Calculated properties

formula & symmetry & case & method & remark & atomic volume [Å^3/atom] & observed \\
\hline
FeTiSi & #62 & - & DFT-r2SCAN & - & 13.4 & FeTiSi (Ima2): volume 13.23 Å³/atom (diffraction) \\
SnIn₄C₂Se & #187 & - & DFT-r2SCAN & - & 19.1 & - \\
MoNb₂SiGe & #26 & - & vdW-DF2 & - & 17.0 & - \\
InTi₄C₂P & #187 & - & PET-OMat-S (machine-learned potential) & - & 13.9 & - \\
Zr₃InF₁₅ & #167 & - & DFT-r2SCAN & - & 12.4 & - \\
TiGeTe₄ & #18 & - & DFT-HSE06 & - & 28.3 & - \\
SiGe₅Sb₈ & #9 & - & DFT-r2SCAN & - & 31.3 & - \\
Ag₃Na₃As₂ & #166 & - & DFT-r2SCAN & - & 23.2 & - \\
In₈Pd₄Ca & #139 & - & DFT-r2SCAN & - & 20.5 & - \\
Pd₂HfLi & #225 & - & SevenNet-0 (machine-learned potential) & - & 16.2 & - \\
LiPuSnCl6 & P-31c & - & r2SCAN+rVV10 & - & 26.6 & - \\
BaK₂S₂ & #139 & - & r2SCAN0 & - & 29.7 & - \\
AgCuTh₂As₂O₂ & #115 & - & DFT-r2SCAN & - & 17.5 & - \\
Ni₂FeTe₄ & #12 & - & DFT-PBEsol & - & 19.2 & - \\
Ni₂Mo₃W₃ & #99 & - & DFT-PBEsol & - & 14.2 & - \\
K2TlPaTe4 & P2/m & - & r2SCAN+rVV10 & - & 37.5 & - \\
AuPt₃ & #221 & - & EAM (force field) & - & 15.5 & - \\
PtIr₂ & #164 & - & PET-OMat-S (machine-learned potential) & - & 14.9 & - \\
ilmenite-type VCuO₃ & #148 & - & r2SCAN+rVV10 & - & 9.8 & - \\
Ir₃Si₂ & #164 & -1% biaxial strain in the (0001) plane & DFT (LDA) & - & 13.9 & - \\
ZrCdAc₂O₆ & #14 & - & DFT-r2SCAN & - & 15.1 & - \\
V2WB6 & R-3m & - & DFT-PBEsol & - & 8.0 & - \\
MnCuGdGe₂ & #119 & -1.2% biaxial strain in the (100) plane & SevenNet-l3i5 (machine-learned potential) & - & 17.3 & - \\
InHg₂KSe₄ & #23 & - & r2SCAN+rVV10 & - & 30.1 & - \\
HgPbS₂ & #123 & - & DFT-r2SCAN & - & 24.7 & - \\
AgCrHf & #129 & - & DFT-r2SCAN & - & 16.6 & - \\
Nb₃KO₈ & #63 & - & DFT-r2SCAN & - & 15.1 & volume 14.91 Å³/atom (diffraction) \\
Ge2Br3Cl & C2/m & - & r2SCAN+rVV10 & - & 29.4 & - \\
Hg₃ZnS₃Se & #160 & - & DFT-PBEsol & - & 24.7 & - \\
GaNi₆Mn & #123 & - & LAK & doubtful & 11.8 & - \\
Cu₂SiSe₂.₆₈₈S₀.₃₁₂ & #9 & chemically disordered alloy & DFT-r2SCAN & - & 20.3 & - \\
NbFr₂SeCl₅ & #107 & - & DFT-PBEsol & - & 31.8 & - \\